In experiments on BP (F-43m), the Debye temperature is 985 K. With AM05, we obtain for zincblende boron phosphide a P-wave velocity of 11.3 km s⁻¹, a transverse sound velocity of 7.39 km s⁻¹ and a Debye temp. of 1064 K.
As measured, Nb2AlC (P63/mmc) has a longitudinal speed of sound of 7165 m/s (211 MAX phase), a transverse speed of sound of 4.306 km/s (polycrystal, ultrasonic speeds of sound) and a Debye temperature of 540 K (polycrystal, calorimetric, low-temperature heat capacity). With r2SCAN+D4, we obtain for Nb2AlC MAX phase (P63/mmc) a P-wave velocity of 7.37 km s⁻¹, a transverse sound velocity of 4.34 km s⁻¹ and a Debye temp. of 586 K.
When GaS (P63/mmc) is measured, the Debye temperature is 215 K (hexagonal). With BEEF-vdW, we obtain for beta-gallium(II) sulfide (#194) a P-wave velocity of 3.59 km s⁻¹, a transverse sound velocity of 2.02 km s⁻¹ and a Debye temp. of 188 K.
Experiment gives ZrNi5 (F-43m) a Debye temperature of 485 K (AuBe5 type). Calculations on C15b ZrNi5 with LDA yield a P-wave velocity of 6.30 km s⁻¹, a transverse sound velocity of 3.33 km s⁻¹ and a Debye temp. of 489 K.
As measured, LaIn3 (Pm-3m) has a Debye temperature of 170 K (AuCu3 type, calorimetric, fit to heat capacity over 7-300 K). With rVV10, we obtain for LaIn3 (Pm-3m) a P-wave velocity of 3.42 km s⁻¹, a transverse sound velocity of 1.89 km s⁻¹ and a Debye temp. of 206 K.
In the lab, Rh (Fm-3m) shows a longitudinal speed of sound of 6194 m/s (fcc), a transverse speed of sound of 3470 m/s, or 3.47 km/s and a Debye temperature of 500 K (calorimetric, low-temperature heat capacity). With SCAN, we obtain for Rh (Fm-3m) a P-wave velocity of 6.44 km s⁻¹, a transverse sound velocity of 3.68 km s⁻¹ and a Debye temp. of 509 K.
Calculations on boron silicon oxynitride glass (Si/(B+Si) = 0.47, N/(N+O) = 0.45) with r2SCAN+rVV10 (remark: a learned potential made the glass) yield a compressional wave velocity of 7.16 km s⁻¹ and a transverse sound velocity of 4.09 km s⁻¹.
Measurements on VO (Fm-3m) find a Debye temperature of 614 K. Calculations on rocksalt vanadium monoxide (#225) with r2SCAN+D4 yield a P-wave velocity of 7.51 km s⁻¹, a transverse sound velocity of 4.18 km s⁻¹ and a Debye temp. of 620 K.
Experimentally, K (Im-3m) has a longitudinal speed of sound of 2600 m/s, a transverse speed of sound of 1230 m/s, or 1.23 km/s (bcc) and a Debye temperature of 100 K. Calculations on K (Im-3m) with PBEsol yield a P-wave velocity of 2.45 km s⁻¹, a transverse sound velocity of 1.20 km s⁻¹ and a Debye temp. of 90.4 K.